| crystal | symmetry | system | method | remark | result | observed |
|---|---|---|---|---|---|---|
| InNi2PdSb | #156 | - | DFT-PBEsol | - | calculated energy band gap 0.00 eV | - |
| In4Mg2Ti | #65 | - | DFT (r2SCAN) | - | E_f -0.13 eV per atom | - |
| Al2CSn | #166 | - | DFT (r2SCAN) | - | mean density of states in a window of roughly ±0.2 eV centred on E_F 0.238 states/eV per atom; avg. Fermi velocity v_F 10.42 10⁵ m/s | - |
| rock salt MnSe | - | - | DFT (r2SCAN) | - | volume 19.9 Å³ per atom | volume = 20.66 Å³/atom (diffraction) |
| Mg4Mo2O9 | #165 | - | hybrid DFT (HSE06) | - | calculated energy band gap 1.46 eV | - |
| arsenene/SnSe heterobilayer | - | - | r2SCAN+rVV10 with HSE06 band edges | - | conduction band offset E_c(arsenene) − E_c(SnSe) -0.323 eV | - |
| BaCu2O8V2 | #2 | - | DFT (r2SCAN) | - | mean-field critical temperature 166 K; asymptotic Curie temperature -117 K; bandwidth of the spin-wave dispersion 110 meV; maximum magnon velocity 36 km s⁻¹ | - |
| LuCu3S3 | R-3 | - | DFT (r2SCAN) | - | m_e* (∥ ab) 0.71 mₑ; m_e* along c 0.60 mₑ | - |
| As2Ca2Zn | #72 | - | DFT (r2SCAN) | - | density-of-states mass of conduction electrons 0.53 mₑ; effective density of states at the conduction band edge at 300 K 9.7e+18 cm⁻³; energy distance from the lowest conduction band to the next 0.38 eV; effective mass (holes) 0.51 mₑ; hole DOS mass m_dh 0.59 mₑ; N_V (300 K) 1.1e+19 cm⁻³ | - |
| Al2GaP3 | #9 | - | DFT (r2SCAN) | signs depend on the cell's orientation | Pockels tensor component r23 -0.57 pm/V; Pockels tensor component r13 -0.56 pm/V; Pockels tensor component r31 -0.01 pm/V; Pockels tensor component r53 0.00 pm/V | - |
| junction between Ga0.5In0.5As and In0.0625Al0.1875Ga0.75As0.375Sb0.625, pseudomorphic on In0.25Al0.75As(001) | - | - | HSE06 with spin–orbit coupling | - | conduction band offset E_c(In0.0625Al0.1875Ga0.75As0.375Sb0.625) − E_c(Ga0.5In0.5As) 0.676 eV; valence band offset E_v(Ga0.5In0.5As) − E_v(In0.0625Al0.1875Ga0.75As0.375Sb0.625) -0.509 eV; calculated E_g(Ga0.5In0.5As) 0.727 eV; calculated E_g(In0.0625Al0.1875Ga0.75As0.375Sb0.625) 0.893 eV | - |
| AlCu3Se4 (101) | #121 | outermost layer a half layer of Cu, subsurface Se, Cu, Se and Al | DFT (r2SCAN) | - | vacuum work function 5.78 eV | - |
| HoSn6V6 | #191 | - | DFT (r2SCAN) | - | interband ε_2 at 3 eV 13; interband ε_2 at 5 eV 15 | - |
| Co4Ni3 | Immm | (017) surface, ending in Co4Ni3 over Co4Ni3 | DFT (r2SCAN) | - | γ_surf 2.27 J/m2 | - |
| Fe8Ge2B3 | Pmmn | - | DFT (r2SCAN) | - | total magnetic moment per atom 1.36 Bohr magnetons per atom | - |
| La2SrTe4 | #122 | - | r2SCAN+rVV10 and r2SCAN | - | strongest infrared line wavenumber 115 1/cm; intensity of the strongest infrared line 444 km/mol; summed IR intensity ΣI_IR 1640 km/mol; wavenumber of the highest-lying longitudinal polar phonon 166 1/cm | - |